Simulation summary

## B19′ PdTi(010) slab, 13.6 Å film
optB86b-vdW results
theoretical band-gap energy: 0.0 eV

## MnNi5 [Imm2], on the lattice of MnPd5
HSE06 results
theoretical band-gap energy: 0.0 eV

## TcC3O3Cl [I-43m]
HSE06 results
theoretical band-gap energy: 4.2 eV

## PdBi2CaO6 [R3, no. 146]
HSE06 results
theoretical band-gap energy: 2.3 eV

## Ga2InSe3 [C2/m, no. 12]
r2SCAN+rVV10 results
theoretical band-gap energy: 1.5 eV

## Hg3Tl2Te4 [C2/c, no. 15]
HSE06 results
theoretical band-gap energy: 1.3 eV
experimental value: optical gap = 0.9 eV (at an unstated temperature)

## SnSi2 [I41/amd, no. 141], -2.25% biaxial strain in the (001) plane, other dimensions held
AM05 results
remark: doubtful: the gap is so narrow that the bands may be crossed or inverted
theoretical band-gap energy: 0.1 eV

## PdV2Se4S2 [C2/m]
HSE06 results
theoretical band-gap energy: 0.0 eV

## Sc2GeSe4 [R-3m, no. 166]
SOGGA11 results
theoretical band-gap energy: 0.0 eV

## Bi2O3 [R32, no. 155]
HSE06 results
theoretical band-gap energy: 3.3 eV
experimental value: Bi2O3 (α): band gap = 2.85 eV (indirect)

## beta-Mn2V2O7 [C2/m]
HSE06 results
theoretical band-gap energy: 2.2 eV
experimental value: band gap = 1.75 eV (beta, monoclinic thortveitite-like, powder, UV-vis diffuse reflectance)

## ordered Cs0.5K0.5Te0.5Se0.5 [P3m1, no. 156], +2.4% uniaxial strain along [11-20], other dimensions held
PBEsol0 results
theoretical band-gap energy: 2.1 eV